{"formula": "Sn3VBr8", "sg": "R-3m", "xc": "r²SCAN+U+rVV10", "largest sphere-integrated spin magnetic moment [μ_B]": 2.61}
{"formula": "Ra2MnTaO6", "sg": "I4/mmm", "xc": "r²SCAN+U", "largest sphere-integrated spin magnetic moment [μ_B]": 3.36}
{"formula": "ZrMn2CP", "sg": "Cmcm", "xc": "DFT (r2SCAN)", "largest sphere-integrated spin magnetic moment [μ_B]": 2.02, "ΔE (lowest non-altermagnetic order minus lowest altermagnetic order) [meV per magnetic atom]": -49}
{"formula": "AgCoPaO4", "sg": "Imma", "xc": "r²SCAN+U", "largest sphere-integrated spin magnetic moment [μ_B]": 2.60, "ΔE (lowest non-altermagnetic order minus lowest altermagnetic order) [meV per magnetic atom]": -1.8}
{"formula": "VFeIrAl", "sg": "F-43m", "xc": "DFT (r2SCAN)", "largest sphere-integrated spin magnetic moment [μ_B]": 2.21}
{"formula": "Co2Si", "sg": "Pbcm", "xc": "DFT (r2SCAN)", "largest sphere-integrated spin magnetic moment [μ_B]": 1.33, "ΔE (lowest non-altermagnetic order minus lowest altermagnetic order) [meV per magnetic atom]": -76}
{"formula": "SrCo(PO4)2", "sg": "P-1", "xc": "r²SCAN+U", "largest sphere-integrated spin magnetic moment [μ_B]": 2.54}
{"formula": "LaGaIrO6", "sg": "P-31c", "xc": "DFT (r2SCAN)", "largest sphere-integrated spin magnetic moment [μ_B]": 1.12}
{"formula": "BaTi4O6", "sg": "Pmm2", "xc": "r²SCAN+U", "largest sphere-integrated spin magnetic moment [μ_B]": 0.67, "ΔE (lowest non-altermagnetic order minus lowest altermagnetic order) [meV per magnetic atom]": -69}
{"formula": "Ba2CrZrO6", "sg": "I4/mmm", "xc": "r²SCAN+U", "largest sphere-integrated spin magnetic moment [μ_B]": 1.70}
{"formula": "Na3Li2Co3N3", "sg": "P-62m", "xc": "DFT (r2SCAN)", "largest sphere-integrated spin magnetic moment [μ_B]": 1.64}
{"formula": "Lu2NiTiO6", "sg": "R-3", "xc": "r²SCAN+U", "largest sphere-integrated spin magnetic moment [μ_B]": 1.70}
{"formula": "Ni2VSe3", "sg": "P2_1/m", "xc": "r²SCAN+rVV10", "largest sphere-integrated spin magnetic moment [μ_B]": 0.92}
{"formula": "NiFe5(PO4)6", "sg": "P1", "xc": "r²SCAN+U", "largest sphere-integrated spin magnetic moment [μ_B]": 4.10}
{"formula": "MgCoSi2O6", "sg": "C2/c", "xc": "r²SCAN+U", "largest sphere-integrated spin magnetic moment [μ_B]": 2.62}
{"formula": "ScMn2Pt3", "sg": "C2/m", "xc": "DFT (r2SCAN)", "largest sphere-integrated spin magnetic moment [μ_B]": 4.17}
{"formula": "KBaRhO3", "sg": "C2/m", "xc": "DFT (r2SCAN)", "largest sphere-integrated spin magnetic moment [μ_B]": 0.98}
{"formula": "NiPS3 (nickel thiophosphate)", "sg": "C2/m", "xc": "r²SCAN+rVV10", "largest sphere-integrated spin magnetic moment [μ_B]": 1.39, "experiment": "ordered moment 1.05 μB (for Ni, by neutron diffraction)"}
{"formula": "Co2ZnGe", "sg": "P4/mmm", "xc": "DFT (r2SCAN)", "largest sphere-integrated spin magnetic moment [μ_B]": 0.75}
{"formula": "Co3VSe2S2", "sg": "Cmm2", "xc": "DFT (r2SCAN)", "largest sphere-integrated spin magnetic moment [μ_B]": 1.81}
{"formula": "RbTl2CuBr5", "sg": "I4cm", "xc": "r²SCAN+U+rVV10", "largest sphere-integrated spin magnetic moment [μ_B]": 0.35, "ΔE (lowest non-altermagnetic order minus lowest altermagnetic order) [meV per magnetic atom]": -4.3}
{"formula": "CaMg14MnO16", "sg": "P4/mmm", "xc": "r²SCAN+U", "largest sphere-integrated spin magnetic moment [μ_B]": 4.18}
{"formula": "BiFe(AsO4)2", "sg": "I-4m2", "xc": "r²SCAN+U", "largest sphere-integrated spin magnetic moment [μ_B]": 4.19}
{"formula": "Rb2AgHgF6", "sg": "Fm-3m", "xc": "DFT (r2SCAN)", "largest sphere-integrated spin magnetic moment [μ_B]": 0.38}